Calculated properties

Crystal & Space group & System & Functional & Remark & Volume [A^3/atom] & observed \\
\hline
Cu5La3 & R-3m, #166 & - & DFT (r2SCAN) & - & 22 & - \\
chalcopyrite AgAlSe2 & I-42d & - & vdW-DF-cx & - & 25 & volume 23.83 Å³/atom (diffraction) \\
CoNaPO4 & Pnma, #62 & - & r²SCAN+rVV10 & - & 11 & CoNaPO4 (P21/c): volume 13.75 Å³/atom (150 K, diffraction) \\
V4SbTe3 & P63/mmc, #194 & - & r²SCAN+rVV10 & - & 22 & - \\
PdNiGe & P4/nmm & - & DFT (PBEsol) & - & 13 & - \\
Be2SnAs3 & Cc & - & DFT (r2SCAN) & - & 20 & - \\
C7H9FO2 & C2/c, #15 & - & r²SCAN+rVV10 & - & 9 & - \\
ScRhGa5 & P4/mmm & - & DFT (LDA) & - & 16 & - \\
BiAlS & Cmc21, #36 & under biaxial strain of -3% in the (001) plane & DFT (r2SCAN) & - & 26 & - \\
CsMnBr3 & P63/mmc & +1% biaxial strain in the (0001) plane & DFT (r2SCAN) & not the ground state & 34 & unstrained CsMnBr3 (P63/mmc): volume 32.76 Å³/atom (diffraction) \\
PdY2 & I4/mcm, #140 & - & DFT (r2SCAN) & - & 26 & - \\
V2MoC & Cmcm, #63 & - & PET-OMat-S (machine-learned potential) & - & 11 & - \\